## RhTi<sub>2</sub>C (R-3m)
DFT (r2SCAN) results
unscreened Drude plasma energy: 4.18 eV
smallest principal value of unscreened ħω_p: 3.38 eV
energy of the lowest-lying plasmon: 10.90 eV
solar-weighted absorptance of an optically thick sample: 44 %
daylight transmission at 10 nm thickness: 23 %
width of the hyperbolic region: 0.00 eV

## MgSO<sub>4</sub> (magnesium sulfate) (Cmcm)
PET-OMAD-S (machine-learned potential) results
G<sub>Hill</sub>: 51.91 GPa
Hill Young's modulus E<sub>H</sub>: 124.8 GPa
highest zone-center phonon frequency of the computed cell: 1243 cm-1
Poisson's ratio (Hill): 0.202
speed of sound (longitudinal, polycrystalline): 6.814 km s⁻¹
polycrystalline transverse sound velocity: 4.163 km s⁻¹

## Sr<sub>6</sub>As<sub>3</sub>P (P2<sub>1</sub>/c)
r2SCAN+rVV10 results
band gap pressure coefficient: 52.3 meV/GPa
calculated dE_g/d ln V: -1.81 eV
calculated change in the smallest direct energy gap per unit volumetric strain: -1.81 eV
incompressibility K: 34.6 GPa

## double perovskite InBa<sub>2</sub>SbO<sub>6</sub>, tin incorporated on the indium sublattice (Sn<sub>In</sub>)
DD-RSH-CAM results
donor level (+/0) above E<sub>v</sub>: 3.87 eV
donor level (+/0) below E<sub>c</sub>: 0.00 eV

## KO<sub>2</sub>Cl (C2/c)
DFT-PBEsol results
remark: doubtful
hole effective mass (harmonic mean over directions): 4.222 m_0

## Ba<sub>2</sub>Sc<sub>2</sub>B<sub>4</sub>O<sub>11</sub> (C2/c), conduction electrons
HSE06+SOC results
Seebeck coefficient (1e+18 cm⁻³ doping, 900 K): -706 μV K⁻¹
Seebeck coefficient (1e+19 cm⁻³ doping, 900 K): -507 μV K⁻¹
Seebeck coefficient (1e+20 cm⁻³ doping, 900 K): -308 μV K⁻¹
Seebeck coefficient (1e+21 cm⁻³ doping, 900 K): -100 μV K⁻¹

## V<sub>3</sub>TaC<sub>2</sub>As<sub>2</sub> (P3m1)
DFT (r2SCAN) results
tantalum 5d density of states at the Fermi energy per eV per tantalum atom: 0.49
vanadium 3d density of states at the Fermi energy per eV per vanadium atom: 0.96
carbon 2p density of states at the Fermi energy per eV per carbon atom: 0.070
arsenic 4s density of states at the Fermi energy per eV per arsenic atom: 0.016
arsenic 4p density of states at the Fermi energy per eV per arsenic atom: 0.15

## A-type Y2O3 (P-3m1), V on Y's site
hybrid DFT (HSE06) results
double donor level (2+/+) above E<sub>v</sub>: 1.82 eV
double donor level (2+/+) below E<sub>c</sub>: 3.93 eV
donor level (+/0) above E<sub>v</sub>: 2.49 eV
donor level (+/0) below E<sub>c</sub>: 3.26 eV
acceptor level (0/-) above E<sub>v</sub>: 4.35 eV
acceptor level (0/-) below E<sub>c</sub>: 1.39 eV

## Sn<sub>2</sub>TiO<sub>4</sub> (P4<sub>2</sub>/mbc)
hybrid DFT (HSE06) results
calculated E<sub>g</sub>^dir: 1.95 eV
calculated E<sub>g</sub> (with SOC): 1.91 eV
measured: optical gap = 1.5 eV (roughly, the onset of the photovoltage, at an unstated temperature, by surface photovoltage spectroscopy, on a powder), band gap = 1.5 eV (powder, surface photovoltage spectroscopy)

## Ba2GeSiN4 (I-4)
r2SCAN+D3(BJ) results
lowest zone-center optical phonon frequency (negative if imaginary): 111.0 cm-1
mean high-frequency relative permittivity: 5.660
static refractive index n(0) averaged over directions: 2.379
extraordinary minus ordinary refractive index: -0.102

## KI<sub>3</sub> (potassium triiodide) (Pnma)
DFT (r2SCAN) results
volume: 43.2 Å^3/atom

## Sn<sub>3</sub>Sc (Pm-3m)
r2SCAN+rVV10 results
volume: 23.9 Å^3/atom

## Al<sub>3</sub>GaScN<sub>5</sub> (Imm2)
DFT (LDA) results
volume: 11.1 Å^3/atom

## La3CuO2S3 (Pnma), N on S's site, site 4c at 0.09 0.25 0.43
DD-RSH-CAM results
acceptor level (0/-) above E<sub>v</sub>: 0.79 eV
acceptor level (0/-) below E<sub>c</sub>: 1.36 eV

## Pd<sub>4</sub>Ti<sub>2</sub>HfSb<sub>4</sub> (I-42m)
DFT (r2SCAN) results
highest phonon frequency ω<sub>max</sub>: 249 cm-1
mean phonon frequency: 155 cm-1
Debye temperature θ<sub>D</sub> from the average phonon frequency: 297 K
widest gap in the phonon density of states: 0 cm-1
phonon zero-point energy E<sub>ZP</sub>: 28.8 meV atom⁻¹
c<sub>v</sub> at 298 K: 0.219 J/(g K)

## AgAuCaMg (F-43m)
DFT-PBEsol results
θ<sub>D</sub> from the mean sound velocity: 180.1 K

## Co3Ge (P63/mmc), double counting: fixed, bands: pbesol, kelvin: 600
PBEsol+DMFT at 600 K with a fixed double counting results
smaller of the magnetic-ion shares of the valence and conduction band edge states in DMFT, taken as 0 when no gap exists or a wide band sets it: 0.00 %

## PtFeBr<sub>6</sub> (C2/c)
r2SCAN+U+rVV10 results
density of states effective mass of holes: 9.7 m_0
valence-band effective DOS at 300 K: 7.6e+20 cm⁻³
energy offset ΔE to the next same-spin valence band: 0.15 eV

## AgY<sub>2</sub>Si<sub>3</sub> (P-6m2), spin-orbit: if heavy
linear response in r2SCAN results
EPC constant λ: 0.54

## RbNaTiO3 (C2/c)
DFT (r2SCAN) results
second-order elastic constant C<sub>44</sub>: 29.4 GPa
second-order elastic constant C<sub>55</sub>: 2.9 GPa
second-order elastic constant C<sub>66</sub>: 18.8 GPa
second-order elastic constant C<sub>15</sub>: -2.3 GPa
second-order elastic constant C<sub>25</sub>: 1.8 GPa
second-order elastic constant C<sub>35</sub>: -9.7 GPa

## HgGeSb<sub>2</sub> (R-3m), constrained to the InGeSb<sub>2</sub> lattice
PET-OMat-S (machine-learned potential) results
lowest zone-center optical phonon frequency (negative if imaginary): 53.59 cm-1

## CuAuCs<sub>2</sub>Te<sub>2</sub> (C2/m)
DD-r2SCANH results
calculated band gap E<sub>g</sub>: 3.15 eV

## TaAg<sub>3</sub>S<sub>4</sub> (P-43m)
r2SCAN+rVV10 results
energy above the convex hull: 34 meV atom⁻¹
atomisation energy per atom: 4.28 eV/atom
mass per unit volume: 4.83 g/cm^3
formation energy per atom including spin-orbit coupling: -0.512 eV/atom

## SnNi<sub>4</sub>La<sub>2</sub>Sb<sub>3</sub> (P-4m2)
DFT (r2SCAN) results
zz component of the La electric-field-gradient tensor in its principal axis system: 3.11 ×10²¹ V/m²
La-site field-gradient asymmetry parameter: 0.78
La NQCC (absolute value): 15.5 MHz
highest zero-field quadrupole resonance frequency of the La nuclei: 3.10 MHz
zz component of the Sn electric-field-gradient tensor in its principal axis system: -18.3 ×10²¹ V/m²
Sn-site field-gradient asymmetry parameter: 0.00

## CaB<sub>2</sub>Te<sub>4</sub> (Cccm)
DFT-PBEsol results
remark: without LO-TO splitting
highest optical phonon frequency at Γ: 637 cm-1

## alpha-boron (R-3m), positive charge carriers (holes)
HSE06+SOC results
Seebeck coefficient (1e+18 cm⁻³ doping, 300 K): 386 μV K⁻¹
Seebeck coefficient (1e+19 cm⁻³ doping, 300 K): 198 μV K⁻¹
Seebeck coefficient (1e+20 cm⁻³ doping, 300 K): 63 μV K⁻¹

## Zn<sub>2</sub>CdMgTe<sub>4</sub> (I-4), temperature: 300, bands: hse06, carriers: electrons, doping: 19
strained cells' levels (r2SCAN, without spin-orbit coupling) results
electron deformation potential: 5.6 eV

## Ge<sub>0.29</sub>Se<sub>0.71</sub> glass
DFT (r2SCAN) results
remark: a learned potential made the glass
static relative permittivity: 7.41

## PtCu7 (Fm-3m), spin-orbit: if heavy
Ziman's formula (on r2SCAN's electron-phonon coupling, with PBEsol's spin-orbit correction) results
r2SCAN phonon-limited temperature coefficient of resistivity α at 300 K with any correction for spin-orbit coupling: 0.362 % per K

## Ga<sub>5</sub>InS<sub>6</sub> (P3m1), cadmium incorporated on the indium sublattice (Cd<sub>In</sub>), 1 of 4 replaced
HSE06+D3(BJ) results
calculated widest band gap in the vicinity of the Fermi level: 1.878 eV
net spin magnetization integrated over the cell: 1 Bohr magnetons
largest local spin magnetic moment μ<sub>spin</sub>: 0.103 Bohr magnetons

## Ga(010)/monolayer WSe<sub>2</sub> contact
r2SCAN+rVV10 results
unrelaxed work of adhesion: 0.418 J m-2
interface distance d: 3.00 Å
contact work function: 4.72 eV

## Lu2TiTa2Si4 (P41)
DFT (r2SCAN) results
average vacancy-set energy: 2.73 eV